Calculated properties

1. ordered Hg$_{0.25}$Zn$_{0.75}$Se (No. 31), F incorporated on the Se sublattice, 4b (0.24, 0.66, 0.36): hybrid DFT (HSE06) transition level above valence band (+1/-1) 1.38 eV, transition level below conduction band (+1/-1) 0.32 eV
2. In$_{2}$Te$_{3}$ (No. 44): r2SCAN+D3(BJ) volume 36.2 Å³ per atom [experimental value: In2Te3 (F-43m): volume = 35.18 Å³/atom (diffraction)]
3. BiGaO3 (Pcca), Ga 2p3/2 core level: hybrid DFT (HSE06) binding energy from the valence band top 1112.54 eV
4. NbNi$_{8}$ (No. 139), biaxially strained by -0.75% in the (100) plane: SevenNet-l3i5 (machine-learned potential) volume 11.4 Å³ per atom